With r2SCAN + SOC, we obtain for orthorhombic ordered Hg0.5Cd0.5Te (#31) (remark: The undoped crystal's own electrons and holes change the coefficient by 10 μV/K or more up to 10¹⁸ per cm³ at 300 K, up to 10¹⁹ at 600 K and up to 10²⁰ at 900 K, and the second set's often at heavier doping and lower temperature too. Those values, of which some even have their sign reversed, hang on the gap, and on giving electrons and holes the same relaxation time. r2SCAN usually makes a gap too narrow. HSE06 gives these bands a gap of 0.45 eV) a Seebeck coefficient S of the undoped material at 300 K of -178 μV K⁻¹, a Seebeck coefficient S of the undoped material at 600 K of -118 μV K⁻¹ and a Seebeck coefficient S of the undoped material at 900 K of -99 μV K⁻¹.

With r2SCAN meta-GGA, we obtain for TbPtSn (Pnma) a free-carrier plasma frequency of 3.75 eV, a r.m.s. Fermi speed of 5.13 ×10⁵ m/s, a λ × ρ0 of 19.2 ×10⁻¹⁶ Ω m², a lowest Drude plasma frequency of 3.06 eV, a max. plasma freq. of 4.68 eV and a ρλ product along the best axis of 12.0 ×10⁻¹⁶ Ω m².

With r2SCAN+rVV10, we obtain for gamma-GeTe (Pnma) a K/μ of 0.90, a speed of longitudinal sound waves of 3.38 km/s, a shear sound velocity of 2.26 km/s, a mean acoustic wave velocity of 2.47 km/s, a Debye characteristic temperature of 246 K and a minimal lattice thermal conductivity (k_min) of 0.49 W m⁻¹ K⁻¹. When GeTe (R3m) is measured, the longitudinal speed of sound is 3.3 km/s (polycrystal, resonant ultrasound spectroscopy), the transverse speed of sound is 1.8 km/s (polycrystal, resonant ultrasound spectroscopy) and the mean speed of sound is 2.19 km/s (polycrystal, 295 K, ultrasonic pulse-echo). When GeTe (rhombohedral, R3m) is measured, the Debye temperature is 215.3 K (ceramic, 300 K, from elastic constants, derived from ultrasonic sound velocities).

Calculations on hexagonal MgZr3 (#187) with EAM (force field) yield an average volume per atom of 22.6 Å³ per atom.

Calculations on tetragonal MnRh3Zn4 (#123) with r2SCAN meta-GGA yield a formation enthalpy of -0.38 eV/atom.

With r2SCAN meta-GGA, we obtain for orthorhombic HgZn2O3 (#43) a K/μ of 5.20, a speed of longitudinal sound waves of 4.51 km/s, a shear sound velocity of 1.76 km/s, a mean acoustic wave velocity of 2.00 km/s, a Debye characteristic temperature of 250 K and a minimal lattice thermal conductivity (k_min) of 0.79 W m⁻¹ K⁻¹.

Calculations on L10 AuCu (#123) (ε_[110] = -1%, uniaxial) with r2SCAN meta-GGA yield a computed Eg of 0.00 eV.

With r2SCAN + SOC, we obtain for monoclinic Fe6Co (#12) a MAE of 0.0070 meV per magnetic atom, a magnetic hardness parameter of 0.14 and a total spin magnetisation (μ₀M_spin) of 2.54 T.